formula	space group	system	experiment	theory	remark	result
cubic Cu4VCl7	#216	-	-	r²SCAN+U	-	cell volume per atom 23 Å³ per atom
ThTeS	Pnma	-	-	r²SCAN+rVV10	-	computed Kane energy at the minimum direct band gap 0.00 eV
orthorhombic AcSn4	#65	-	-	r²SCAN	-	flat-surface absorptance averaged over the solar spectrum 23 %; negative of the ratio of the real to the imaginary part of the permittivity at 532 nm 0.94; R at 532 nm 74 %; daylight transmittance at a film thickness of 10 nm 17 %; polarization-dependent reflectance difference (532 nm) 2 points; second-highest principal plasma energy divided by the highest 0.98
Sr2Tl5In	Amm2	-	-	r²SCAN	-	mass per unit volume 9.04 g cm⁻³; energy above the convex hull of competing phases 32 meV atom⁻¹; E_coh per atom 2.39 eV per atom; DOS at E_F 0.54 per eV per atom
trigonal PbCd2SSe2	#164	ε_biax = +1.2% in the (0001) plane	-	GGA-PBE	-	cell parameter a 4.155 Å; c 9.987 Å; mass per unit volume 6.919 g cm⁻³; average nearest-neighbor distance 2.883 Å; minimum first-shell distance around S 2.830 Å; longest S–neighbour distance in the first coordination sphere 2.830 Å
SrPd5	P6/mmm	-	volume = 18.37 Å³/atom (diffraction)	r²SCAN	-	cell volume per atom 19 Å³ per atom
tetragonal Ir2GaB2(001) surface	#139	-	-	GGA-PBE	-	work function 4.3 eV
monoclinic KCuP2Se5	#14	-	-	r²SCAN+rVV10	-	hole effective mass in the heaviest direction 5.63 m_0; splitting between the top two valence bands at the VBM 0.14 eV; smallest splitting between the lowest and next conduction bands near the conduction band minimum 0.00 eV; minimum splitting between the top two valence bands near the VBM 0.00 eV; splitting between the spin-up and spin-down conduction band minima 0.00 eV; splitting between the spin-up and spin-down valence band maxima 0.00 eV
tetragonal Ta4FeP	#97	-	-	r²SCAN	-	net spin moment 0.0 μB per atom
gallium-I	-	-	-	GGA-PBE	doubtful	mean Fermi speed 7.263 10⁵ m/s
tetragonal LaSbO3	#107	-	-	r²SCAN	-	cell volume per atom 17 Å³ per atom
c-boron nitride	-	-	volume = 5.91 Å³/atom (diffraction)	TPSS	-	cell volume per atom 6 Å³ per atom
K2CeF6	P-62m	-	-	r²SCAN+rVV10	-	ΔH_f -3.7 eV per atom
trigonal LiScCdP2	#156	-	-	r²SCAN+rVV10	without LO-TO splitting	highest optical phonon frequency at Γ 408 cm-1
R-niobium pentoxide	-	-	Nb2O5 (α): electron mass = 4 m_e (oxygen-deficient, n-type, Seebeck effect)	GGA-PBEsol	-	CBM effective mass 0.57 m_0
rhombohedral Nb5C4S	#166	-	-	GGA-PBE	-	mass per unit volume 6.74 g cm⁻³; energy above the convex hull of competing phases 58 meV atom⁻¹; E_coh per atom 7.57 eV per atom; DOS at E_F 0.49 per eV per atom
hexagonal TiCuSb	#194	-	-	r²SCAN	-	ΔH_f -0.2 eV per atom
cubic NbFeAs	#216	-	-	LDA	-	computed lowest direct bandgap 1.343 eV
AlB2-type zirconium diboride	-	pressure: 7.5 GPa	-	LDA	-	computed band-gap energy 0.0 eV
orthorhombic PdSeS	#29	-	-	r²SCAN	-	ΔH_f -0.3 eV per atom
cubic NdB12 (neodymium dodecaboride)	#225	-	-	GGA-PBE	4f levels left out	computed band-gap energy 0.0 eV
Ag2Pb3Se4	R-3m	-	-	r²SCAN+rVV10	-	cell volume per atom 26 Å³ per atom
tetragonal SrCeV2O8	#119	-	-	r²SCAN	-	energy liberated by reaction with solid H2O 0.00 eV per molecule
FeSbTe	P21/c	-	-	r²SCAN	-	cell volume per atom 20 Å³ per atom
Mn4InAl3	P4/mmm	-	-	r²SCAN	-	mass per unit volume 5.77 g cm⁻³; energy above the convex hull of competing phases 24 meV atom⁻¹; E_coh per atom 3.49 eV per atom; DOS at E_F 0.35 per eV per atom
monoclinic CuMn2B3O12	#5	-	-	GGA-PBE	-	net spin moment 0.0 μB per atom
RbNaTiO3	C2/c	gap: G0W0	-	the Bethe-Salpeter equation (on r²SCAN's bands)	-	S_1 exciton binding energy (BSE) 1.803 eV; energy of the first bright exciton relative to the lowest singlet exciton 0.000 meV; E(first non-dark singlet) − E(S_1) 0.000 meV; total oscillator strength f_tot of the first bright exciton 0.17 per nm³; f_osc (first bright exciton, optimal polarization) 0.5 per nm³; E(S_1) − E(T_1) 51.5 meV
B2 cobalt aluminide	#221	-	-	GGA-PBE	-	cell volume per atom 12 Å³ per atom
L12 scandium trialuminide	#221	pressure: 20 GPa	-	GGA-PBEsol	without LO-TO splitting	highest optical phonon frequency at Γ 428 cm-1
tetragonal Mg6GeN2S	#123	-	-	HSE	-	net spin moment 0.0 μB per atom
trigonal HfMoCN	#156	-	-	GGA-PBEsol	-	ΔH_f -0.7 eV per atom
tetragonal NaZnSb (sodium zinc antimonide)	#129	pressure: 2 GPa	-	GGA-PBEsol	-	DOS near E_F (about ±0.2 eV) 0.092 states/eV per atom; polarization-averaged intraband plasma energy 1.726 eV; in-plane Drude plasma frequency 2.082 eV; ω_p ∥ c 0.520 eV; ρ × λ (directional average) 90.38 10⁻¹⁶ Ω m²; ρλ perpendicular to the c-axis 64.47 10⁻¹⁶ Ω m²